Computed values

Task: estimate the r2SCAN+rVV10 result for LiTlZn₂S₄ in I4̄, No. 82.
Answer: formation energy -0.86 eV per atom

Q: What does spin-polarised G₀W₀@HSE06 (with PBE+U's spin-orbit coupling added) give for NiMn(CO₃)₂ in R3̄, No. 148 (start: HSE06)?
A: The band gap by G0W0 from HSE06 with spin-orbit coupling is 6.56 eV, the splitting of the conduction edge between the spins by G0W0 from HSE06 with spin-orbit coupling is 0.59 eV and the margin from the conduction edge up to the lowest empty d level by G0W0 from HSE06 with spin-orbit coupling is 0.00 eV.

Q: What does r2SCAN+rVV10 give for YNi₂Ge₂ in I4/mmm, No. 139?
A: The density is 7.42 g/cm³, the energy above competing phases is -45 meV/atom, the cohesive energy is 5.19 eV/atom and the states at Fermi level is 0.60 per eV per atom.

Task: estimate the r²SCAN result for CaYO(BO₃) in Pnma, No. 62.
Answer: formation energy -3.38 eV per atom

Task: estimate the HSE06 result for Ca₂MgGaN₃ in Cm, No. 8.
Answer: calculated least direct gap 1.89 eV

Task: estimate the GFN1-xTB (tight binding) result for B₂NAs in P4̄m2, No. 115 (ε_biax = -1% in the (100) plane).
Answer: energy relative to the unstrained cell 3.292 meV/atom and mean in-plane stress, positive in tension -5.602 GPa

Task: estimate the r²SCAN result for Ca3Al4Si2 in P-62m.
Answer: volume 23.4 Å³ per atom

Task: estimate the r2SCAN+rVV10 result for CsRaBi in P4/nmm, No. 129.
Answer: net magnetic moment 0.00 μB per atom

Task: estimate the SCAN result for ordered FeGe₀.₂₅Si₀.₇₅ in R3, No. 146 (+2% (0001) biaxial strain, out-of-plane dimension fixed).
Answer: calculated band gap 0.38 eV

Q: What does r2SCAN+rVV10 give for Cd₂Cl₃ in C2/m, No. 12?
A: The static dielectric constant is 7.6.

Task: estimate the optB88-vdW result for L11 NiCu in R3̄m, No. 166.
Answer: volume 11.3 Å³ per atom

Task: estimate the PBEsol result for bismuth oxyselenide (Bi₂O₂Se) in I4/mmm, No. 139.
Answer: volume 18.2 Å³ per atom
As measured, it has a volume of 18.49 Å³/atom (diffraction).

Task: estimate the PET-MAD-S 1.6 (machine-learned potential) result for Ta₂Nb₅VN₈ in P3m1, No. 156.
Answer: lowest optical phonon at the zone centre (negative if imaginary) 24.72 cm⁻¹

Q: What does r2SCAN+rVV10 give for HgSb₂S₄ in C2/m, No. 12?
A: The volume is 27.0 Å³ per atom.

Q: What does r2SCAN+rVV10 give for TlBiI4 in P2/c?
A: The formation energy is -0.55 eV per atom.

Task: estimate the r²SCAN result for AgBSe₂ in I4̄2d, No. 122.
Answer: density 6.01 g/cm³, energy above competing phases 54 meV/atom and cohesive energy 3.66 eV/atom

Task: estimate the EAM (force field) result for hcp elemental silver (relaxed from hcp).
Answer: energy relative to the fcc structure 0.33 meV/atom

Q: What does r²SCAN give for BiSn₂Te₂ in R3m, No. 160?
A: The volume is 31.8 Å³ per atom.

Task: estimate the PBEsol result for Zr2H3 in Ia-3d.
Answer: formation energy -0.57 eV per atom

Task: estimate the PBEsol+DMFT at 600 K with U = 5.8 eV result for MnMoCl6 in R-3 (u: 5.8, double counting: following, kelvin: 600).
Answer: magnetic ions' share of the states at the poorer edge of the gap by DMFT, taken as 0 if there is no gap or a wide band sets it 0.0 %

Task: estimate the r²SCAN result for Heusler CuAuZn2 in Fm-3m.
Answer: least plasma energy over polarisations 9.39 eV, share of sunlight that a flat surface absorbs 18 %, plasmonic quality −ε1/ε2 at 633 nm 7.10, reflectance at 633 nm 93 % and transmittance of daylight through a film 10 nm thick 57 %

Task: estimate the r2SCAN+rVV10 result for SnCl3F in C2221.
Answer: highest vibration at Γ, without the longitudinal shift 477 cm⁻¹, strongest Raman line between 120 and 400 cm⁻¹ 359 cm⁻¹, scattering efficiency of the strongest Raman line between 120 and 400 cm⁻¹ 336.4 10⁻⁹ per cm and steradian, scattering efficiency of all the Raman lines between 120 and 400 cm⁻¹, longitudinal ones aside 371.2 10⁻⁹ per cm and steradian and share of the strongest Raman line between 120 and 400 cm⁻¹ in the spectrum's area 39 %

Task: estimate the LDA result for hcp Pb in P63/mmc (remark: doubtful).
Answer: mean Fermi velocity 10.78 10⁵ m/s and energy relative to the fcc structure 15.31 meV/atom

Task: estimate the HSE06 result for PbClF in Pnma.
Answer: static dielectric constant 36.6